Computed values

[CHGNet 0.3.0 (machine-learned potential)] barium copper oxide (BaCu3O4) (space group Cmmm): V/N = 15.2 Å^3/atom [experimental value: volume = 14.80 Å³/atom (diffraction)]
[DFT-r2SCAN] intermetallic HfZrZn2Ga (space group Amm2): average Hf Bader charge = 1.16 e, average Zr Bader charge = 1.17 e, average Zn Bader charge = -0.73 e, average Ga Bader charge = -0.87 e
[r2SCAN+rVV10] indium molybdenum telluride (InMo3Te3) (space group P6_3/m): density = 7.35 g cm⁻³, energy above the convex hull of competing phases = -9 meV per atom, cohesive energy Ec = 4.30 eV per atom
[r2SCAN+U] zinc cobalt aluminum oxide (ZnCoAl4O8) (space group F-43m): average frequency weighted by the Zn partial VDOS = 205 cm⁻¹, average frequency weighted by the Co partial VDOS = 233 cm⁻¹, average frequency weighted by the Al partial VDOS = 429 cm⁻¹, average frequency weighted by the O partial VDOS = 522 cm⁻¹
[DFT-r2SCAN] calcium manganese niobium oxide (Ca2MnNbO6) (space group P2_1/c), (10-1) face, 2 O termination above O: m_loc of the uppermost Mn sites = 3.03 Bohr magnetons
[DFT-r2SCAN] intermetallic Fe7Al2 (space group P-3m1): Al magnetic moment = -0.12 Bohr magnetons
[DFT-r2SCAN] Ti on AlAs(001): interfacial energy γ = -0.239 J/m²
[DFT-HSE06] Na3Ag3As2 (space group R-3m): calculated direct band gap = 0.99 eV, calculated band gap with SOC = 0.65 eV